La-Ag-Ga compound La<sub>2</sub>Ag<sub>6</sub>Ga<sub>3</sub> (space group P-62m, No. 189) by r²SCAN → energy of formation -0.31 eV/atom
V3CrRu6Zn2 (space group P-3m1) by r²SCAN → energy of formation -0.27 eV/atom
Ta-Co-Ru-Al compound TaCoRuAl (space group F-43m, No. 216) by r²SCAN → energy of formation -0.59 eV/atom
Y-Ni-Cu compound Y<sub>5</sub>NiCu<sub>4</sub> (space group P4/mmm, No. 123) by r²SCAN → energy of formation -0.24 eV/atom
LaInTe2 (space group R3m) by r²SCAN → energy of formation -1.22 eV/atom
CuCaBa<sub>3</sub>Si<sub>6</sub>O<sub>17</sub> (space group Ama2, No. 40) by r²SCAN → energy of formation -3.03 eV/atom
Mn<sub>2</sub>GeO<sub>4</sub> (manganese orthogermanate) (space group Fd-3m, No. 227) by r2SCAN+U → energy of formation -2.00 eV/atom
BaZn2Si2O7 (space group Cmcm) by PBEsol+D3(BJ) (remark: doubtful: it includes the strain energy of another functional's geometry) → energy of formation -2.47 eV/atom
Tl8Al (space group I4/mmm) by mBEEF → energy of formation 0.09 eV/atom
Sr-Pd-Cu-Sn compound SrPdCuSn<sub>2</sub> (space group I-4m2, No. 119) by r²SCAN → energy of formation -0.53 eV/atom
tantalum cobalt silicide (Ta<sub>4</sub>Co<sub>5</sub>Si<sub>3</sub>) (space group Amm2, No. 38) by r²SCAN → energy of formation -0.49 eV/atom
Mg-Ga compound MgGa<sub>6</sub> (space group P4/nbm, No. 125) by r²SCAN → energy of formation -0.01 eV/atom
rubidium silver bromide (Rb<sub>4</sub>AgBr<sub>3</sub>) (space group Cmmm, No. 65) by r2SCAN+rVV10 → energy of formation -1.41 eV/atom
lithium gallium molybdenum oxide (LiGaMo<sub>4</sub>O<sub>8</sub>) (space group F-43m, No. 216) by r2SCAN+U → energy of formation -2.00 eV/atom
BaSb<sub>2</sub>F<sub>12</sub> (barium hexafluoroantimonate) (space group P-1, No. 2) by r2SCAN+rVV10 → energy of formation -2.94 eV/atom
C<sub>12</sub>H<sub>11</sub>Cl<sub>2</sub>HgNOS (space group P-1, No. 2) by r2SCAN+rVV10 → energy of formation -0.10 eV/atom
δ-titanium hydride by r2SCAN+D3 → energy of formation -0.58 eV/atom; vs experimental value: formation enthalpy = -0.4987 eV/atom (powder, experimental value quoted from a compilation)
ordered Rb<sub>0.75</sub>Na<sub>0.25</sub>Si (space group P2<sub>1</sub>/c, No. 14) by r²SCAN → energy of formation -0.12 eV/atom
ordered Mg<sub>2</sub>PdGa<sub>0.5</sub>Al<sub>0.5</sub> (space group P-6m2, No. 187) by HSE (remark: doubtful: it includes the strain energy of another functional's geometry) → energy of formation -0.58 eV/atom
CoTeBr (space group C2/m, No. 12) by r2SCAN+rVV10 → energy of formation -0.42 eV/atom
NdMg2Ni9 (space group R-3m) by r²SCAN → energy of formation -0.20 eV/atom
Mg2Sc2Ir4B (space group I4/mmm) by optB88-vdW (remark: doubtful: it includes the strain energy of another functional's geometry) → energy of formation -0.66 eV/atom
InSb2Te (space group P4/mmm) by r2SCAN+rVV10 → energy of formation -0.14 eV/atom
Y-Zn-In compound Y<sub>5</sub>ZnIn<sub>4</sub> (space group P4/mmm, No. 123) by r²SCAN → energy of formation -0.57 eV/atom